Calculations on PdC8O2N2H10I2 (space group P-1, no. 2) with r2SCAN+rVV10 shifted to the HSE06 gap yield a refractive index at 589 nm for light polarized at 20° to a of 1.83, a refractive index at 46° from [001] at a wavelength of 589 nm of 1.92 and a refractive index at 589 nm in a direction 53° from the b axis of 2.05.

With r2SCAN+rVV10 shifted to the HSE06 gap, we obtain for K2PbSSe (space group P2_1/m, no. 11) a theoretical absorption onset relative to the band gap of 0.26 eV, a lowest photon energy with direct absorption coefficient α_dir ≥ 10 μm⁻¹ of 2.66 eV, a direct absorption coefficient at 589 nm of 4.9 per μm and a photovoltaic efficiency limit of a 0.5 μm film from direct optical transitions of 18.9 %.

With r2SCAN+rVV10, we obtain for Ga2I6Sr (space group R3, no. 146) an average atomic basin volume of strontium from Bader analysis of 21.1 Å^3, an average atomic basin volume of gallium from Bader analysis of 17.6 Å^3 and an average atomic basin volume of iodine from Bader analysis of 52.1 Å^3.

With r2SCAN, we obtain for BiMgO6Sc2 (space group R3, no. 146) a shortest Sc–O bond length of 2.07 Å, a shortest Mg–O bond length of 2.11 Å and a shortest Bi–O bond length of 2.21 Å.

Calculations on CoMn2O24P6V3 (space group P1, no. 1) with r2SCAN+U shifted to the HSE06 gap yield a refractive index at 589 nm in a direction 44° from the b axis of 2.02, a refractive index at 589 nm for light polarized at 48° to a of 2.08 and a refractive index at 11° from [001] at a wavelength of 589 nm of 2.24.

Calculations on AlB2Fe2 MAB phase (spin spiral with a rotation angle of 120°) with LDA yield a magnetization M of 0.0 μ_B/atom. Measurements on AlB2Fe2 (orthorhombic AlB2Fe2 type, Cmmm) find a saturation moment per atom of 0.5 μB (powder, SQUID magnetometry).

With r2SCAN, we obtain for Au7GaBi2 (space group P-4m2) a theoretical VBM–CBM gap of 0.0 eV.

Calculations on Al3Pt2Sr (space group C2/m, no. 12) with r2SCAN (remark: metallic, and in good metals electrons carry most of the heat) yield a ratio of bulk to shear moduli (K/G) of 2.36, a longitudinal sound velocity of 4.50 km s⁻¹, a transverse elastic wave velocity v_t of 2.34 km s⁻¹, a mean sound speed of 2.62 km s⁻¹, a Debye temperature (Θ_D) of 292 K and a minimum lattice thermal conductivity κ_min of 0.71 W/(m K).

Calculations on a hafnium-on-bismuth antisite in Bi6HfO16P2 (space group C2, no. 5) (Wyckoff position 4c at (0.17, 0.5, 0.68), growth conditions giving the defect its lowest formation energy) with r2SCAN with HSE06 band edges (remark: further charges may be stable) yield a charge-state 0 formation energy (E_F at the VB maximum) of 2.20 eV and a charge-state -1 formation energy (E_F at the VB maximum) of 6.37 eV.

With PET-MAD-S 1.6 (machine-learned potential), we obtain for Al5As4In2Sb3 (space group R3m, no. 160) an average volume per atom of 27 Å3/atom.

With HSE06, we obtain for O4Sb2Sr (space group C2/m, no. 12) a high-frequency dielectric constant of 3.88, a real part of the refractive index of 1.97, a n_max − n_min of 0.214, a normal-incidence reflectance below the band gap of 0.107 and an electronic polarisability of 14.7 Å³ per formula unit.

With r2SCAN+U, we obtain for O5PRbV (space group P2_12_12_1, no. 19) a N_v at 300 K of 1.6e+21 cm⁻³, an energy separation to the next valence band of the same spin of 0.00 eV and an energy spacing ΔE between the α- and β-spin valence-band tops of 1.78 eV.

Calculations on PdPtCuIn (space group I-4m2) with r2SCAN yield a ρ × λ (worst axis) of 15.4 ×10⁻¹⁶ Ω m².

With PET-OMat-S (machine-learned potential), we obtain for BaCuIr2 (space group R3m, no. 160) (ε_biax = -3.6% in the (0001) plane) (remark: without LO-TO splitting) a highest phonon wavenumber at q = 0 (without LO–TO splitting) of 237 cm-1.

Calculations on NiSe3Si (space group C2/m, no. 12) with r2SCAN+rVV10 yield an elastic tensor component C11 of 32.8 GPa, an elastic tensor component C12 of 10.4 GPa, an elastic tensor component C13 of 14.7 GPa, an elastic tensor component C22 of 165 GPa, an elastic tensor component C23 of 11.5 GPa and an elastic tensor component C33 of 23.8 GPa.

Calculations on the S2SeY2 (010) surface (space group Immm, no. 71) (10.7 Å thick layer) with r2SCAN yield a surface formation energy of 0.5 J/m².